When ZnO (P63mc) is measured, the band gap is 3.4 eV (298 K). When zincite (ZnO) is calculated with PBE0@PBE, the computed width of the largest electronic gap close to EF is 3.196 eV and the computed E_gap (HOMO-LUMO) is 3.196 eV.
In experiments on SiO2 (P42/mnm), the optical gap is 8.75 eV (single crystal, 290 K, optical absorption threshold). We ran RPBE+D3 on stishovite (SiO2) and found that its computed smallest direct gap is 5.164 eV.
We ran GGA-PBE on the scandium aluminum nitride ScAlN2 (space group #166) (+3.38% shear strain between [0001] and [11-20]) and found that its computed band gap is 0.73 eV.
We ran r2SCAN+U+rVV10 on the lithium cobalt molybdenum chloride LiCoMoCl6 (space group #150) and found that its ρ_calc is 3.29 g cm⁻³ and its E_hull (compound itself excluded from the hull) is 47 meV atom⁻¹.
We ran r2SCAN+U on the yttrium scandium uranium oxide YSc2UO6 (space group #26) and found that its largest atom-resolved magnetic moment is 2.33 μB, its magnetisation μ0M is 0.00 T and its energy of the lowest non-ferromagnetic order relative to the ferromagnetic state is -9 meV per magnetic atom.
In experiments on AlN (P63mc) at ambient pressure, the band gap is 6.28 eV. When w-AlN (at 2 GPa) is calculated with GGA-PBEsol, the computed smallest direct gap is 4.188 eV.
When the lithium chromium sulfide LiCrS2 (space group #141) is calculated with r²SCAN, the electron density-of-states effective mass is 0.91 m₀, the minimum directional electron effective mass is 0.20 m₀, the maximum directional electron effective mass is 20.31 m₀, the interband spacing to the next-higher band at the electron band edge is 0.27 eV, the hole density-of-states effective mass is 3.28 m₀ and the smallest principal effective mass of holes is 0.64 m₀.
When the sodium zinc tin oxide Na2ZnSnO4 (space group #10) is calculated with r²SCAN, the electronic contribution to the dielectric constant is 3.45, the min ω_opt(Γ) is 117 cm^-1, the highest zone-centre vibrational frequency including the LO shift is 630 cm^-1, the lowest polar phonon frequency is 117 cm^-1 and the static birefringence is 0.83.